Simulation summary

Crystal & Symmetry & Method & Bulk modulus K [GPa] & experimental value \\
\hline
Ca5SSe4 & Immm, #71 & PET-OMat-S (machine-learned potential) & 47 & - \\
Co4RuNi & P-6m2, #187 & r2SCAN meta-GGA & 231 & - \\
BaGe2Si2 & P-3m1, #164 & PET-OMat-S (machine-learned potential) & 44 & - \\
Sc2(CN2)3 & C2/m, #12 & r2SCAN meta-GGA & 126 & - \\
V4(BO4)(PO4) & F-43m & r²SCAN+U & 211 & - \\
HfZn2As2I2 & P-3m1 & r2SCAN meta-GGA & 21 & - \\
La2IrPt & P-3m1 & r2SCAN meta-GGA & 94 & - \\
La3Pt4Al7 & C2/m, #12 & r2SCAN meta-GGA & 106 & - \\
HgAl4P4Se & R3m & r²SCAN+rVV10 & 84 & - \\
CaRhCu & Pnma & r²SCAN+rVV10 & 90 & - \\
LaTeF & P-6m2 & GGA-PBEsol & 77 & - \\
Ti3CAs & Cmcm, #63 & r2SCAN meta-GGA & 173 & - \\
Ca4GeSb & P4/mmm, #123 & r2SCAN meta-GGA & 38 & - \\
ceria (CeO2) & Fm-3m & r²SCAN+U & 192 & bulk modulus 220 GPa (powder, high-pressure synchrotron X-ray diffraction) \\
GeSbTe3 & P2_1/m, #11 & r²SCAN+rVV10 & 33 & - \\
Y2Ni3PtGa2 & P3m1 & r2SCAN meta-GGA & 103 & - \\
Mg2ZrRh3 & P-3m1, #164 & r2SCAN meta-GGA & 148 & - \\
Sr3IrO6 & P2_1/c, #14 & r2SCAN meta-GGA & 115 & - \\
BaAg2Sn & R-3m, #166 & r2SCAN meta-GGA & 42 & - \\
Sr2MnNi3Ge4 & P-4m2, #115 & r2SCAN meta-GGA & 86 & - \\
BaCu2P4 & I4/mmm, #139 & GGA-PBEsol & 89 & - \\
CsAsF6 & R-3m, #166 & GGA-PBEsol & 11 & - \\
CaScPd2Ga2 & P-3m1 & r2SCAN meta-GGA & 77 & - \\
Sr2HfO4 & Pbam & r2SCAN meta-GGA & 122 & - \\